First-principles data

Co3 Cr1 Hf2 (R-3m, #166) by r2SCAN -> volume per atom 14.2 Å³ per atom
famatinite-type In3GaAs4 (I-42m, #121), -1.5% [001] uniaxial strain by PET-OMat-S (machine-learned potential) -> volume per atom 28.0 Å³ per atom
Gd1 P1 S1 (Pnma, #62) by r2SCAN -> volume per atom 20.6 Å³ per atom; vs lab value: volume 20.23 Å³/atom (diffraction)
Mg (I4/mmm) by r2SCAN -> volume per atom 22.5 Å³ per atom; vs lab value: Mg (P63/mmc): volume 23.24 Å³/atom (diffraction)
Au1 Cd2 Li2 (C2/m, #12) by r2SCAN -> volume per atom 17.7 Å³ per atom
Br6 Ge1 Hg1 Mo1 (P-1, #2) by r2SCAN+rVV10 -> volume per atom 31.8 Å³ per atom
La4 Se3 (R-3m, #166) by r2SCAN+rVV10 -> volume per atom 31.0 Å³ per atom
Co1 Mg1 Mn1 Pt1 (F-43m, #216) by r2SCAN+rVV10 -> volume per atom 14.0 Å³ per atom
S4 Se2 Sn3 (C2/m, #12) by r2SCAN+D3(BJ) -> volume per atom 24.1 Å³ per atom
potassium hexachloroniobate(IV) (K2NbCl6) (P4/mnc, #128) by r2SCAN+rVV10 -> volume per atom 26.3 Å³ per atom
NaBrO3 (P213) by HSE06 -> volume per atom 15.3 Å³ per atom; vs lab value: volume 15.09 Å³/atom (diffraction)
Co4 Mg1 Zr1 (F-43m, #216) by PBEsol -> volume per atom 12.8 Å³ per atom
Co1 Hf2 Ir1 (P4/mmm, #123) by r2SCAN -> volume per atom 16.7 Å³ per atom
S1 Se2 Sn2 Zn1 (Cmc21, #36) by r2SCAN -> volume per atom 28.3 Å³ per atom
YCo3Ti2N4 (P2/m) by r2SCAN -> volume per atom 10.8 Å³ per atom
Cu2 O6 W1 (P21, #4) by r2SCAN -> volume per atom 11.2 Å³ per atom
sodium cobalt carbonophosphate (Na3Co(CO3)(PO4)) (P21, #4) by r2SCAN+U -> volume per atom 11.5 Å³ per atom; vs lab value: Na3Co(CO3)(PO4) (P21/m): volume 11.65 Å³/atom (300 K, diffraction)
As4 Ga2 Si1 Zn1 (I-42m, #121) by r2SCAN -> volume per atom 22.1 Å³ per atom
Au5Cu3 (P4/mmm) by GAM (remark: doubtful: it relaxed to a cell whose proportions differ from the given one's by over 8%) -> volume per atom 16.5 Å³ per atom
Mg1 Se4 Sn1 Sr1 (Fdd2, #43) by vdW-DF-cx -> volume per atom 28.3 Å³ per atom; vs lab value: volume 28.47 Å³/atom (293 K, diffraction)
TaNbMo8 (P4/m), -1% biaxial strain in the (100) plane by PBEsol -> volume per atom 15.6 Å³ per atom
Ag8 Fe1 (I4/mmm, #139) by HSE12 (remark: not the ground state; doubtful) -> volume per atom 17.5 Å³ per atom
C4H6ClN3Zn (P21/c) by r2SCAN+rVV10 -> volume per atom 10.9 Å³ per atom; vs lab value: volume 11.45 Å³/atom (293 K, diffraction)
Au1 V6 (R-3, #148) by PBEsol -> volume per atom 13.5 Å³ per atom
Sb2 Zn1 Zr5 (I4/mcm, #140) by r2SCAN -> volume per atom 21.4 Å³ per atom
half-Heusler DyNiSb by r2SCAN -> volume per atom 20.9 Å³ per atom; vs lab value: volume 20.92 Å³/atom (diffraction)
C17H15BrF3NO3 (P21) by r2SCAN+rVV10 -> volume per atom 10.4 Å³ per atom
In3 Mg5 (Cmmm, #65) by r2SCAN -> volume per atom 22.5 Å³ per atom
Cs3Rb2AuBi2 (R-3m) by r2SCAN -> volume per atom 45.5 Å³ per atom
Ga1 Pb8 Y1 (Cmmm, #65) by r2SCAN -> volume per atom 29.2 Å³ per atom
Ga5 In2 Sb7 (I-4m2, #119) by PET-OMAD-S (machine-learned potential) -> volume per atom 30.2 Å³ per atom
Li1 O3 Rb1 Ti1 (Cmcm, #63) by r2SCAN -> volume per atom 13.2 Å³ per atom